Calculated properties

* full-Heusler ScPd₂Sn: DFT (r2SCAN) electrical resistivity at 300 K 47 μΩ·cm [experimental value: resistivity = 86.38 μΩ cm (polycrystal, 300 K, ac van der Pauw four-probe)]
* BaAlSi (space group P-6m2), on the lattice of BaAlGe: DFT (r2SCAN) electrical resistivity at 300 K 80 μΩ·cm
* zirconium tantalum carbide (ZrTaC₂) (space group No. 123), 1 + 1 superlattice: DFT (PBEsol) (remark: doubtful) electrical resistivity at 300 K 17 μΩ·cm
* CsCl-type TiRu: DFT (r2SCAN) electrical resistivity at 300 K 5 μΩ·cm